r²SCAN+rVV10 run on K4TeSe2 [R-3m] finished: energy of formation = -1.2 eV/atom
DFT (r2SCAN) run on indium hydroxide [Cc] finished: energy of formation = -1.4 eV/atom; vs expt.: In(OH)3 (Im-3): formation enthalpy = -895.4 kJ/mol, or -1.326 eV/atom (298 K)
DFT (r2SCAN) run on AlMoReO8 [P-1] finished: energy of formation = -2.2 eV/atom
DFT (PBE) run on Hg2ZnTe2Cl2 [I212121] finished: energy of formation = -0.6 eV/atom
r²SCAN+U run on LiNi2FeO4 [P4122] finished: energy of formation = -1.6 eV/atom
r²SCAN+U run on Cs2NiVI6 [Fm-3m] finished: energy of formation = -1.0 eV/atom
DFT (r2SCAN) run on Ca(OH)2·H2O [Pm] finished: energy of formation = -1.6 eV/atom
PET-MAD-S 1.6 (machine-learned potential) run on TiTaRhAl [P4mm] finished: energy of formation = -0.5 eV/atom
DFT (PBE) run on cristobalite-type boron phosphate finished: energy of formation = -2.3 eV/atom
MACE-MPA-0 (machine-learned potential) run on Na2O6IBr [P21] finished: energy of formation = -0.9 eV/atom
DFT (r2SCAN) run on Zr14OsSb [R-3m] finished: energy of formation = -0.1 eV/atom
DFT (PBEsol) run on FeNiP2 [P21/m] finished: energy of formation = -0.6 eV/atom
rev-vdW-DF2 run on lead chloride iodide [P4/nmm] finished: energy of formation = -1.0 eV/atom
r²SCAN+U+rVV10 run on Ti2SeBr4 [Imm2] finished: energy of formation = -1.3 eV/atom
r²SCAN+rVV10 run on ordered Cs0.5Rb0.5I [R-3m] finished: energy of formation = -1.7 eV/atom
DFT (r2SCAN) run on PdPt3S4 [Fmmm] finished: energy of formation = -0.5 eV/atom
vdW-DF3-opt2 run on antifluorite Li2S [Fm-3m] finished: energy of formation = -1.4 eV/atom; vs expt.: formation enthalpy = -1.525 eV/atom (298 K)
r²SCAN+rVV10 run on NaBaAs [P63/mmc] finished: energy of formation = -1.0 eV/atom
DFT (PBE) run on tin selenide [Cmcm] finished: energy of formation = -0.4 eV/atom; vs expt.: formation enthalpy = -94.5 kJ/mol (β, 298 K)
r²SCAN+rVV10 run on PoTe [P4/mmm] finished: energy of formation = 0.0 eV/atom
DFT (PBE) run on La2Cd3Pb3 [Pmmm] finished: energy of formation = -0.4 eV/atom
DFT (PBE) run on La2Os2Ir3B4 [Fmmm] finished: energy of formation = -0.6 eV/atom
r²SCAN+D3 run on xenon dichloride [Ibam] finished: energy of formation = -0.2 eV/atom
HSEsol run on CsAlTeS [C2] finished: energy of formation = -1.2 eV/atom
r²SCAN+D4 run on YCuTe2 [P21/m] finished: energy of formation = -1.0 eV/atom
r²SCAN+U run on CsK2Fe3F12 [Pmma] finished: energy of formation = -2.8 eV/atom
HSEsol run on SrAuF [P4/nmm] finished: energy of formation = -2.3 eV/atom
DFT (r2SCAN) run on Ag2RuSbO6 [R-3] finished: energy of formation = -1.0 eV/atom
r²SCAN+rVV10 run on Cu2S [P43212] finished: energy of formation = -0.2 eV/atom; vs expt.: Cu2S (orthorhombic): formation enthalpy = -79.5 kJ/mol (298 K)
r²SCAN+rVV10 run on CdThV2O8 [I-4m2] finished: energy of formation = -2.8 eV/atom
DFT (PBE) run on La2Pd2Pb [P4/mbm] finished: energy of formation = -0.8 eV/atom
DFT (r2SCAN) run on Ba2TiRuO6 [Fm-3m], started as I4/m (remark: doubtful: it includes the strain energy of another functional's geometry) finished: energy of formation = -2.7 eV/atom